Simulation summary

compound, symmetry, case, functional, remark, result, measured
Fm-3m Pd(100) on I4/mmm Ba2ZrS4(001), -, -, r²SCAN+rVV10 with HSE06 band edges, this method failed a lab check: a barrier's change between two metals on one substrate, barrier height Φ_Bn -0.27 eV; barrier height Φ_Bp 1.63 eV, -
NpSe2Br2, C2/m, -, r²SCAN+rVV10, -, conduction-band mass along the layers 7.9 mₑ; electron effective mass for density of states calculations 6.3 mₑ; conduction band effective density of states N_c at 300 K 4e+20 cm⁻³; energy distance to the next-lowest conduction band with the same spin orientation 0.01 eV; effective mass (holes) 6.1 mₑ; effective hole mass in the layer plane 8.0 mₑ, -
CS14, R-3m, at 3 GPa, r²SCAN+D3(BJ), doubtful, effective mass of electrons 1.25 mₑ, -
Ta3WMo4, P4/mmm, -, r2SCAN, -, theoretical band gap including spin-orbit coupling 0.00 eV, -
VRhPt4, Cmc21, -, r2SCAN, "metallic, and in good metals electrons carry most of the heat", B/G ratio 2.19; longitudinal elastic wave velocity (v_l) 4.75 km s⁻¹; shear wave velocity 2.53 km s⁻¹; Debye sound velocity v_D 2.83 km s⁻¹; Θ_D 345 K; theoretical minimum κ_L 0.91 W/m-K, -
Ba2SrAg6, P6/mmm, -, r2SCAN, -, per-atom electron population of the occupied Ba(5p) states 6.0; normalized first moment of the occupied Ba 5p projected density of states about E_F -14.16 eV; per-atom electron population of the occupied Ag(4d) states 9.9; normalized first moment of the occupied Ag 4d projected density of states about E_F -4.93 eV, -
TlNiTc2O8, C2/m, -, r²SCAN+U, -, maximum ρλ over the transport axes 170 ×10⁻¹⁶ Ω m²; transport spin polarization P_t -100 %, -
α-Bi2Mo3O12, -, "Cl(O) center, atomic position 4e: 0.38, 0.21, 0.43", HSE06, -, (+/0) CTL above the VBM 2.80 eV; (+/0) CTL below the CBM 0.88 eV, -
LaTmS3, P2_1/m, -, r2SCAN, -, average Bader charge of La 1.93 e; average Bader charge of Tm 1.98 e; average Bader charge of S -1.30 e, -
monolayer BiOI on Sc(0001), -, -, r²SCAN+rVV10, -, work of adhesion W_adh for rigid separation 1.376 J m⁻²; vertical distance between the monolayer and the surface 2.451 Å; contact work function 3.665 eV; vacuum level change (sheet-covered minus bare surface) 0.422 eV, -
Tl2Te3, Cc, -, r²SCAN+rVV10, -, "theoretical direct gap E_g,dir with spin-orbit coupling included 0.74 eV", Tl2Te3 (C2/c): band gap = 0.68 eV
MoPt2S6, C2/m, -, MS-PBEl, -, "near-Fermi-level density of states (DOS, window half-width ≈ 0.2 eV) 0.148 states/eV per atom; spin polarisation near the Fermi level 81.98 %; largest atomic spin magnetic moment 1.619 Bohr magnetons", -